{"formula": "Ti4Ir2O (eta-carbide type, Fd-3m, 112 atoms per cell, 300 K, powder XRD)", "source": "experimental", "unit cell volume [Å³]": 1569}
{"formula": "Ti2AlN (H phase, P63/mmc, Z = 2, 298 K)", "source": "experimental", "unit cell volume [Å³]": 105.3}
{"formula": "C9H7Br2NO3 (P-1, Z = 2, 293 K, diffraction)", "source": "experimental", "unit cell volume [Å³]": 517.9}
{"formula": "GdCrO3 (Pnma, Z = 4, diffraction)", "source": "experimental", "unit cell volume [Å³]": 222.6}